DFT results

We ran DFT-HSE06 on TiGeO4 (Cmmm, No. 65) and found that its lattice thermal conductivity in its best direction at 300 K by the Boltzmann equation in HSE06 is 26.88 W/(m K).
We ran DFT-HSE06 on magnesium silicide (Fm-3m, No. 225) (temperature: 300) and found that its lattice thermal conductivity in its best direction at 300 K by the Boltzmann equation in HSE06 is 11.63 W/(m K), its mean lattice thermal conductivity with one isotope of each element at 300 K by the Boltzmann equation in HSE06 is 12.48 W/(m K), its share of the heat-carrying phonons' scattering that is by four-phonon collisions at 300 K by the Boltzmann equation in HSE06 is 8.0 %, its free path beyond which half of the heat is carried at 300 K by the Boltzmann equation in HSE06 is 26.4 nm, its lattice thermal conductivity along a at 300 K by the Boltzmann equation in HSE06 is 11.63 W/(m K) and its lattice thermal conductivity along b at 300 K by the Boltzmann equation in HSE06 is 11.63 W/(m K). Experimentally, Mg2Si (Fm-3m) has a thermal conductivity of 7.9 W/(m K) (300 K).
We ran DFT-HSE06 on scheelite hafnium germanate and found that its lattice thermal conductivity in its best direction at 300 K by the Boltzmann equation in HSE06 is 13.75 W/(m K).